First-principles data

At the rev-vdW-DF2 level, monoclinic Ca2 Ge3 Sn1 Te6 (space group Pm) shows a formation energy from the elements of -0.63 eV per atom. At the DFT (PBE) level, rock-salt LaP (space group Fm-3m) shows an average volume per atom of 27.7 Å3/atom. Measurements on LaP (Fm-3m) find a volume of 27.34 Å³/atom (diffraction). At the PW91 level, a nanosheet of Ge1 O3 Se1 Sn1 (remark: doubtful: it includes the strain energy of another functional's geometry) shows an E_mix (reference: SnGeO₄ and SnGeSe₄ sheets of the same type) of 91.81 meV/atom. At the DFT (PBEsol) level, hexagonal B2 La1 Rh3 (space group P6/mmm) shows a resistivity ρ at 300 K of 28.8 μΩ-cm. At the r²SCAN+U level, trigonal Ba1 Ni4 O8 (space group P3̄m1) shows a calculated smallest direct band-gap energy Eg,dir of 0.25 eV. At the AM05 level, the (112̄0) face of rhombohedral caesium oxide (Cs₂O) (space group R3̄m) (6.4 Å thin film) shows an E_vac − E_VBM of 1.55 eV. At the r²SCAN+rVV10 level, tetragonal Mn1 N1 S1 U1 (space group P4/nmm) shows a maximum magnetic moment on an individual atom of 3.58 μ_B, a volume magnetization μ0M of 0.38 T and a spin polarization ratio at the Fermi energy (absolute value) of 100 %. At the r2SCAN meta-GGA level, orthorhombic Ca1 Mg1 O5 Sc2 (space group Cmcm) shows a formation energy from the elements of -3.51 eV per atom. According to HSE06 hybrid DFT, PbB2O4 (space group R-3) has a calculated smallest direct band-gap energy Eg,dir of 5.19 eV and a calculated band-gap energy (incl. SOC) of 4.33 eV. At the DD-r²SCANH with spin-orbit coupling level, CsTlPdF6 (space group F-43m) shows a DD-r²SCANH direct–fundamental gap difference Eg,dir − Eg of 0.01 eV. According to HSE06@PBE, the (0001) alpha-aluminum oxide surface (space group R3̄c) (8.8 Å thin film) has a calculated direct band gap of 6.380 eV. Measurements on bulk Al2O3 (R-3c) find a band gap of 9.6 eV (XPS valence edge plus core-level electron energy loss onset). At the PBEsol0 level, tetragonal rubidium azide (RbN₃) (space group P4/mmm) ((100)-plane biaxial strain: +1.5%) shows a calculated direct band gap of 5.616 eV. At the r2SCAN meta-GGA level, ZnIBr (space group C2/m) shows a calculated density of 3.99 g/cm3, an energy relative to competing phases of 22 meV/atom and a crystal binding energy relative to isolated atoms of 2.21 eV per atom. According to r2SCAN meta-GGA, triclinic B2 O5 Pd1 Sr1 (space group P1) has a calculated bandgap of 2.21 eV. At the r²SCAN+rVV10 level, monoclinic CH₃NH₃SnI₃ (space group Pm) shows an average volume per atom of 19.9 Å3/atom. According to PBE+D3(BJ), wurtzite aluminum nitride ((101̄0)-plane biaxial strain: +0.5%) has a hole eff. mass (directional harmonic avg.) of 0.663 m0, an energy relative to the unstrained structure of 0.642 meV/atom and a ⟨σ∥⟩ (tension positive) of 1.970 GPa.